Simulation summary

Within DFT (r2SCAN), the (010) surface of Zr2CrN3 [Immm] (9.0 Å film) is found to have a net magnetic moment of 0.45 μB per atom. Within r²SCAN+U, Cs2TlFeF6 [Fm-3m] is found to have a net magnetic moment of 0.00 μB per atom. CrNi5 [F-43m] was studied in PBEsol+SOC (remark: not the ground state), where its net magnetic moment equals 0.23 μB per atom. Sr₃Al₂Ge₂ [Immm] was studied in DFT (r2SCAN), where its net magnetic moment equals 0.00 μB per atom. Within WC, VAu₆Zn [P4/mmm] is found to have a net magnetic moment of 0.00 μB per atom. Within vdW-DF3-opt2, MoB₂ [R-3m] is found to have a net magnetic moment of 0.00 μB per atom. Within r²SCAN+rVV10, Tl3NpTi2Te6 [C2/m] is found to have a net magnetic moment of 0.00 μB per atom. Within r²SCAN+rVV10, CuBS₂ [I-42d] is found to have a net magnetic moment of 0.00 μB per atom. Within r²SCAN+D4, haydeeite (Cu₃Mg(OH)₆Cl₂) is found to have a net magnetic moment of 0.17 μB per atom. Cs₃CaCe₂S₆ [C2/m] was studied in r²SCAN+rVV10, where its net magnetic moment equals 0.00 μB per atom. Within r²SCAN+U, CuRu₂O₆ [P4₂/mnm] is found to have a net magnetic moment of 0.05 μB per atom. Ba₄ZrN₄ [P-1] was studied in DFT (r2SCAN), where its net magnetic moment equals 0.00 μB per atom. K₃NaPu₂O₆ [C2/c] was studied in DFT (r2SCAN), where its net magnetic moment equals 0.67 μB per atom. Ba2MnIr3O12 [R-3m] was studied in DFT (r2SCAN), where its net magnetic moment equals 0.11 μB per atom. Within r²SCAN+rVV10, Na₃NpSb₃Se₈ [R-3m] is found to have a net magnetic moment of 0.00 μB per atom. Within DFT (r2SCAN), GdAgAl₄Ge₂ [R-3m] is found to have a net magnetic moment of 0.90 μB per atom. Within DFT (r2SCAN), UGeSe [I4/mmm] is found to have a net magnetic moment of 0.00 μB per atom. Experiment gives Mn2VAl (Fm-3m) a saturation moment per atom of 0.485 μB (full Heusler, 5 K, magnetisation). Within revPBE, L21 Mn₂VAl is found to have a net magnetic moment of 0.50 μB per atom. Within r²SCAN+U, SrCaCo(PO₄)₂ [P-1] is found to have a net magnetic moment of 0.00 μB per atom. Within r²SCAN+U, Ba₃FeSbO₇ [Cmcm] is found to have a net magnetic moment of 0.00 μB per atom. Fr₃CoF₇ [Pbam] was studied in r²SCAN+U, where its net magnetic moment equals 0.09 μB per atom. Within DFT (r2SCAN), Sc6Co2Zn [Immm] is found to have a net magnetic moment of 0.00 μB per atom. Within DFT (r2SCAN), Os₃Ir [Fm-3m] is found to have a net magnetic moment of 0.14 μB per atom. Na6CoCl8 [R-3m] was studied in r²SCAN+U, where its net magnetic moment equals 0.00 μB per atom. Mg₃Mn₃Se₄Te₂ [P3m1] (under biaxial strain of +1% in the (0001) plane) was studied in DFT (LDA) (remark: not the ground state), where its net magnetic moment equals 1.25 μB per atom. Within DFT (r2SCAN), Th₅C₄F [C2/m] is found to have a net magnetic moment of 0.00 μB per atom. Within LDA+U, Gd3Rb2TlS6 [C2/m] is found to have a net magnetic moment of 1.75 μB per atom. In experiments on FeBr2 (P-3m1), the saturation moment per atom is 1.416 μB (in a saturating field, 4.2 K, magnetization above the metamagnetic transition at 3.15 T). Within optB88-vdW, FeBr2 [P-3m1] (remark: in its own antiferromagnetic order) is found to have a net magnetic moment of 0.00 μB per atom. TiVN₂ [Fd-3m] was studied in DFT (PBEsol), where its net magnetic moment equals 0.00 μB per atom. CrTi₂HfN₄ [Cmmm] (+1% uniaxial strain parallel to [010]) was studied in r²SCAN+rVV10, where its net magnetic moment equals 0.22 μB per atom. Mg₂SeS [P-4m2] was studied in DFT (r2SCAN), where its net magnetic moment equals 0.00 μB per atom. Within TM, Ca₄RuO₆ [R-3c] is found to have a net magnetic moment of 0.18 μB per atom.